Calculated properties

[r²SCAN+rVV10] O1 P1 Th1 Ti1 (P4/nmm, no. 129): density = 8.00 g/cm³, energy above competing phases = 57 meV/atom, cohesive energy = 6.83 eV/atom, states at Fermi level = 0.25 per eV per atom
[an optimally tuned hybrid with spin-orbit coupling] antimony trifluoride (SbF₃) (Aea2, no. 41): computed band gap = 7.92 eV [measured: SbF3 (Ama2): optical gap 4.3 eV (UV-vis-NIR absorption edge)]
[DFT (PBE)] Co4 Mn1 Si2 Ti1 (P4/mmm, no. 123): largest atomic moment = 3.01 μB, magnetisation = 0.88 T, size of the spin polarisation at Fermi level = 100 %, lead of parallel spins over the best other order = 18 meV per magnetic atom
[r²SCAN+rVV10] F9 Pb3 Sc1 (R-3, no. 148): magnetic moment = 0.00 μB/atom
[GLLB-SC] B1 Ga1 P1 Sb1 (P3m1, no. 156), +3% biaxial strain in the (0001) plane: electron effective mass = 0.25 m_e
[DFT (PBE)] KBaSiP2 (Fmmm): formation energy = -0.53 eV/atom
[r²SCAN+rVV10 fit to orders] H9 K3 Mn2 Os1 (R-3m, no. 166), transition: Néel: mean-field Néel temperature by the fit to orders = 133 K, Curie-Weiss temperature by the fit to orders = -234 K, magnon bandwidth by the fit to orders = 15 meV, magnon speed by the fit to orders = 7.9 km/s
[optB86b-vdW] Br2 Pd3 S4 (C2/m, no. 12): density = 5.21 g/cm³, energy above competing phases = 31 meV/atom
[r²SCANh] chromium(II) sulfide (CrS) (P4/nmm, no. 129): volume = 20.4 Å³/atom [measured: CrS (P63/mmc): volume 14.81 Å³/atom (diffraction)]
[DFT (PBEsol)] Mo1 N1 Ti1 (I4₁md, no. 109): elastic constant C33 = 170.6 GPa, elastic constant C44 = 91.37 GPa, Drude plasma energy (mean over directions) = 3.157 eV, Drude plasma energy (in the basal plane) = 3.503 eV, Drude plasma energy (along c) = 2.314 eV, resistivity times mean free path, ρλ (mean over directions) = 12.80 10⁻¹⁶ Ω m²
[PBEsol on HSE06 bands + SOC] wurtzite boron phosphide (P6₃mc, no. 186) (remark: doubtful): electron mobility at 300 K (mean over directions) = 3415 cm²/(V s), electron mobility at 300 K (in the basal plane) = 2726 cm²/(V s), electron mobility at 300 K (along c) = 4794 cm²/(V s), electron mobility at 300 K (in the strained plane, on average) = 3760 cm²/(V s), electron mobility at 300 K (normal to the strained plane) = 2726 cm²/(V s), hole mobility at 300 K (mean over directions) = 1959 cm²/(V s) [measured: BP (F-43m): electron mobility 120 cm²/(V s) (300 K, drift mobility, purest material); BP (adamantine, F-43m): hole mobility 500 cm²/(V s) (300 K, Hall mobility); BP (zincblende, F-43m): electron mobility 120 cm²/(V s)]
[r2SCAN meta-GGA] F3 Li1 Sn1 (P4mm, no. 99): magnetic moment = 0.00 μB/atom
[DFT (PBE)] B4 Mo1 Ru1 Y2 (Pmn2₁, no. 31): magnetic moment = 0.00 μB/atom
[DFT (PBEsol)] As1 Nb2 P3 Ta2 (Cm, no. 8), -2.4% biaxial strain in the (010) plane: energy relative to the unstrained cell = 19.98 meV/atom, mean in-plane stress, positive in tension = -8.412 GPa
[r2SCAN meta-GGA] Co2 Gd1 Ni4 Si4 (Amm2, no. 38): magnetic moment = 0.74 μB/atom
[r²SCAN+rVV10] K1 Li2 S4 V1 (I-42m, no. 121): formation energy = -1.28 eV/atom
[DFT-LDA] Ge1 O8 Ti2 Zr1 (P2, no. 3), +3% uniaxial strain along [010]: computed band gap = 2.58 eV
[rev-vdW-DF2] Mn1 Pt1 S4 (P2/m, no. 10), nanosheet, 1 layer: cleavage energy = 0.37 J/m2
[MACE-MPA-0+D3(BJ) (machine-learned potential)] Hf2 S2 Se4 Zr1 (Cm, no. 8), nanosheet, 2 layers: cleavage energy = 0.45 J/m2
[DFT (PBE)] C1 Hf1 N2 Ti2 (Immm, no. 71): volume = 10.6 Å³/atom
[LAK] L12 Ag₃In (remark: doubtful): density of states within about 0.2 eV of the Fermi level = 0.316 states/eV per atom
[PBE+D3] boron nitride (BN) (F-43m, no. 216), -1.5% biaxial strain in the (001) plane: computed band gap = 4.28 eV [measured: unstrained BN (zincblende, F-43m): band gap 6.4 eV (300 K)]
[DFT (PBEsol)] BeZnS2 (R3m), +0.5% uniaxial strain along [0001]: lowest optical phonon at the zone centre (negative if imaginary) = 110.6 cm⁻¹, mean lattice thermal conductivity at 300 K = 27.20 W/(m K), lattice thermal conductivity across the c axis at 300 K = 29.29 W/(m K), lattice thermal conductivity along the c axis at 300 K = 23.02 W/(m K), mean lattice thermal conductivity at 300 K with a single isotope of each element = 29.46 W/(m K)
[the learned potential PET-MAD (on structures that it relaxed and DFT didn't)] Br6 Na3 Sc1 (C2/m, no. 12), ion: Na, by: vacancy: migration barrier for Na by vacancies, by a learned potential = 0.35 eV, migration barrier for Na by vacancies in all three directions, by a learned potential = 0.58 eV